Measured properties

Gd(OH)3 (hexagonal, P63/m, Z = 2) by measurement -> unit-cell volume 126 Å³
Ba2InTaO6 (Fm-3m, 40 atoms per cell) by measurement -> unit-cell volume 568.1 Å³
Cs3Y2Br9 (R-3c, hexagonal axes, Z = 6, diffraction) by measurement -> unit-cell volume 3122 Å³
C10H23NOZn (P-1, 72 atoms per cell, 100 K, diffraction) by measurement -> unit-cell volume 615.7 Å³